- Pd6Mg5As in Cmmm, orthorhombic: r²SCAN (remark: metallic, and in good metals electrons carry most of the heat) K/G 4.87, longitudinal wave velocity 4.35 km/s, shear sound velocity 1.75 km/s, average sound velocity 1.98 km/s, Debye temperature 236 K, minimum lattice thermal conductivity κ_min 0.70 W/(m·K)
- Ni2HoB2 in C2/c, monoclinic: r²SCAN average QTAIM atomic volume of Ho 14.8 Å³, average QTAIM atomic volume of Ni 12.8 Å³, average QTAIM atomic volume of B 9.4 Å³
- LaCmS3 in Pnma, orthorhombic: r²SCAN E(VB) − E(VB−1) in the spin channel of the valence-band maximum 0.00 eV
- Er2O2S in P-3m1: r²SCAN bulk modulus K 137 GPa
- ZrMgK2Se4 in P2/m, monoclinic: r2SCAN+rVV10 avg. Bader charge (K) 0.79 e, avg. Bader charge (Mg) 1.69 e, avg. Bader charge (Zr) 2.10 e, avg. Bader charge (Se) -1.34 e
- Mo4W3Nb2 in P-3m1, trigonal: r²SCAN ρλ along the worst axis 10.0 ×10⁻¹⁶ Ω m²
- Ag7Pt in Fm-3m, cubic: r²SCAN DOS at the Fermi level (SOC included) 0.21 per eV per atom
- Al2CaGe2 in P-3m1, trigonal, holes: r2SCAN + SOC (remark: The undoped crystal's own electrons and holes change the coefficient by 10 μV/K or more up to 10²⁰ per cm³ at 300 K, up to 10²⁰ at 600 K and up to 10²⁰ at 900 K, and the second set's often at heavier doping and lower temperature too. Those values, of which some even have their sign reversed, hang on the overlap, and on giving electrons and holes the same relaxation time. r2SCAN can close a real gap. HSE06 gives these bands no gap) thermoelectric power at 300 K and a carrier density of 1e+18 cm⁻³ -50 uV/K, thermoelectric power at 300 K and a carrier density of 1e+19 cm⁻³ -48 uV/K, thermoelectric power at 300 K and a carrier density of 1e+20 cm⁻³ -17 uV/K, thermoelectric power at 300 K and a carrier density of 1e+21 cm⁻³ 26 uV/K
- ZrO2(−111) (baddeleyite structure) with a Pb(111) overlayer: r2SCAN+rVV10 film–substrate separation 2.48 Å
- SiGe3S8 in I-42m: r2SCAN+D3(BJ) V/N 21.8 A^3/atom
- In2Zr4BN in P-3m1, trigonal: r²SCAN enthalpy of formation -0.88 eV/atom
- K3Al2As3 in P21/m: r2SCAN+rVV10 Vzz(Al) -1.84 ×10²¹ V/m², quadrupole asymmetry parameter for aluminum 0.59, unsigned quadrupole coupling constant (QCC) of Al 6.53 MHz, Al NQR frequency ν_NQR (highest line) 1.85 MHz
- Na2VO9S2 in P2_12_12_1, orthorhombic: r2SCAN+U VB effective density of states at 300 K 6.3e+20 per cm³, E(VB) − E(VB−1) in the spin channel of the valence-band maximum 0.00 eV, absolute energy difference between the majority- and minority-spin VBMs 0.95 eV
- CdAg2SiS4 in Pc, monoclinic: HSE06 theoretical electronic band gap 2.56 eV [experiment: CdAg2SiS4 (Pmn21): band gap = 2.56 eV (powder, diffuse reflectance)]
- K3B6O10Br in R3m, rhombohedral, silicon substitutional on boron, site 9b at 0.25 0.75 0.34: r2SCAN with HSE06 band edges emission linewidth at 300 K for hole capture by the -1 charge state 1.08 eV
- cubic rubidium hexafluorogermanate: r²SCAN slope of Eg versus pressure 108 meV/GPa, theoretical dE_g/d ln V -2.21 eV, theoretical rate of change of the minimum vertical gap with the natural logarithm of volume -2.21 eV, bulk modulus (K) 20.5 GPa
- AuHfLaAs3 in P2_1/m, monoclinic: r²SCAN DOS(EF) 0.33 per eV per atom
- half-Heusler MgLiP in F-43m, cubic: r2SCANh theoretical direct gap Eg^dir 3.62 eV, crystal density 1.93 g/cm3, energy relative to the most stable decomposition products -90 meV/atom
- CaCd2As2(10-11) with a RbDyS2(10-14) overlayer: r2SCAN+rVV10 with HSE06 band edges (remark: 4f levels left out) ΔEv (RbDyS2 relative to CaCd2As2) -1.87 eV, ΔEc (RbDyS2 relative to CaCd2As2) 0.366 eV
- (100)-oriented GaCoY surface in Pnma, orthorhombic, Y-terminated, with Co beneath: r²SCAN E_vac − EF 2.57 eV
- CuSr2LiO4 in P4/mmm, tetragonal: r²SCAN CBM effective mass 1.24 m₀
- monoclinic Mo9O26 in P2/c, monoclinic: r2SCAN+U magnetization M 0.00 μB per atom
- AlAg2SbS4 in P1, triclinic: r²SCAN enthalpy of formation -0.50 eV/atom
- beta-aluminium titanate, fluorine substitutional on oxygen, site 8f at 0 0.04 0.62, in the growth that favours it most: r2SCAN with HSE06 band edges E_form (EF at midgap) -0.91 eV
- Pt2W in Immm, orthorhombic: r2SCAN+SOC DOS near EF (about ±0.2 eV) 0.533 states/eV per atom, mean Fermi velocity ⟨vF⟩ 5.544 10⁵ m/s
- Ga4Pt4Pd5 in I4/m, tetragonal: r²SCAN Ga 4p electron count per atom (filled states) 2.1, barycentre of the filled part of the Ga 4p band referenced to the Fermi energy -4.31 eV
- Rh6HfGe3P in P-6m2, hexagonal: r²SCAN 400–700 nm absorption cross section per volume of a sphere in water in the small-particle limit 12 μm²/μm³, 700–1350 nm absorption cross section per volume of a sphere in water in the small-particle limit 4.0 μm²/μm³
- AlZnScY in F-43m, cubic, neutral yttrium-site vacancy, Y-rich: r²SCAN E_form 1.62 eV
- SrAu9Al3 in C2/m: r²SCAN interband imaginary permittivity ε″ at 3 eV 7.5, interband imaginary permittivity ε″ at 5 eV 5.1
- Al3Ni2Sr in Cmcm, orthorhombic: r²SCAN elastic stiffness constant C44 75.0 GPa, elastic stiffness constant C55 59.5 GPa, elastic stiffness constant C66 40.3 GPa
- Hg5TlCl11 in C2/m, monoclinic: r2SCAN+rVV10 elastic stiffness constant C46 -0.1 GPa
- WLiO3 in C2/m, monoclinic: r2SCAN+U magnetization M 0.00 μB per atom